First-principles data

Formula & Symmetry & System & Functional & Result & measured \\
\hline
K$_2$NbOBr$_5$ & P2 & NM calculation & r2SCAN+rVV10 & density ρ 3.43 g/cc; cohesive energy per atom 3.81 eV atom⁻¹ & - \\
LaB$_3$O$_6$ (lanthanum metaborate) & R3 & - & DFT-HSE06 & ΔE$_f$ -2.86 eV atom⁻¹ & - \\
rock-salt lanthanum monosulfide & Fm$\bar{3}$m & compare: elements & DFT-PBEsol & V$_0$ (PBEsol) 24.45 Å³/atom; energy of formation ΔE$_f$ (GGA-PBEsol) -2.243 eV atom⁻¹ & volume 24.24 Å³/atom (diffraction), formation enthalpy -456 kJ/mol, or -2.363 eV/atom (298 K) \\
Ba$_2$Lu$_2$O$_5$ & Cmcm & - & DFT-HSE06 & ΔE$_f$ -3.11 eV atom⁻¹ & - \\
Sr2RhIr4B4 & Fmmm & - & isotropic Eliashberg theory in r2SCAN & isotropic Migdal–Eliashberg critical temperature 8.1 K & - \\
CuF$_3$ (copper(III) fluoride) & R$\bar{3}$c & double counting: following, kelvin: 600 & PBEsol+DMFT at 600 K, paramagnetic & theoretical paramagnetic-phase band gap from dynamical mean-field theory 3.9 eV; DMFT long-time local moment along one axis in the paramagnetic state, maximum over sites 1.8 Bohr magnetons; maximum DMFT instantaneous local moment √⟨m_z²⟩ 1.82 Bohr magnetons & - \\
Nb$_2$Au$_3$Cd$_2$ & I4/mmm & - & r2SCAN+rVV10 & net transport spin polarization along the majority-spin direction 0.0 %; r.m.s. velocity on the Fermi surface 5.64 10⁵ m/s; lowest plasma frequency ω$_p$ along any direction 4.65 eV; ρλ product 10.1 10⁻¹⁶ Ω m²; resistivity × electron MFP, best axis 8.6 10⁻¹⁶ Ω m²; resistivity–mean free path product along the least favorable axis 15.9 10⁻¹⁶ Ω m² & - \\
P$_2$Se$_2$S & C2 & - & r2SCAN+rVV10 & density ρ 3.40 g/cc; energy above the lowest-energy combination of other phases 12 meV/atom; cohesive energy per atom 3.22 eV atom⁻¹ & - \\